First-principles data

Calculations on CaAlSiN<sub>3</sub> (space group P2<sub>1</sub>, #4) with r2SCAN meta-GGA (remark: without LO-TO splitting) yield an ω<sub>max</sub>(Γ) of 914 1/cm.
With r2SCAN meta-GGA, we obtain for Zn<sub>2</sub>SiO<sub>5</sub> (space group Imm2, #44) (remark: without LO-TO splitting) an ω<sub>max</sub>(Γ) of 1077 1/cm.
Calculations on Li2La2Ti3O10 (space group I4/mmm) with r2SCAN meta-GGA (remark: without LO-TO splitting) yield an ω<sub>max</sub>(Γ) of 854 1/cm.
With MACE-MPA-0 (machine-learned potential), we obtain for Ba2Sr3Ca4 (space group C2/m) (remark: without LO-TO splitting) an ω<sub>max</sub>(Γ) of 122 1/cm.
Calculations on Rb<sub>3</sub>TeF (space group Pm-3m, #221) with r2SCAN meta-GGA (remark: without LO-TO splitting) yield an ω<sub>max</sub>(Γ) of 191 1/cm.
Calculations on GeBi<sub>2</sub>Te<sub>4</sub> (space group R-3m, #166) (-1.5% uniaxial strain along [0001]) with DFT-LDA (remark: without LO-TO splitting) yield an ω<sub>max</sub>(Γ) of 152 1/cm. As measured, unstrained GeBi2Te4 (R-3m) has a highest zone-centre phonon of 159.8 cm⁻¹ (single crystal, 4 K, Raman scattering).
Calculations on LiFeF<sub>4</sub> (space group I-4, #82) with HSE06 hybrid DFT (remark: without LO-TO splitting) yield an ω<sub>max</sub>(Γ) of 640 1/cm.
Calculations on Fe2NiGa (space group F-43m) (on the lattice of Fe2NiSi) with PET-OMat-S (machine-learned potential) (remark: without LO-TO splitting) yield an ω<sub>max</sub>(Γ) of 288 1/cm.
Calculations on Au<sub>2</sub>Cu<sub>2</sub>TiS<sub>4</sub> (space group I-42m, #121) with DFT (PBEsol) (remark: without LO-TO splitting) yield an ω<sub>max</sub>(Γ) of 407 1/cm.
Calculations on Mg<sub>2</sub>CdHg<sub>4</sub>Te<sub>7</sub> (space group R3m, #160) with DFT (PBEsol) (remark: without LO-TO splitting) yield an ω<sub>max</sub>(Γ) of 261 1/cm.
Calculations on CaRhSi<sub>5</sub> (space group P4/mmm, #123) with HSE06 hybrid DFT (remark: without LO-TO splitting) yield an ω<sub>max</sub>(Γ) of 347 1/cm.
With PBEsol+D3, we obtain for PSF<sub>3</sub> (space group Pmn2<sub>1</sub>, #31) (at 0.5 GPa) (remark: without LO-TO splitting) an ω<sub>max</sub>(Γ) of 917 1/cm.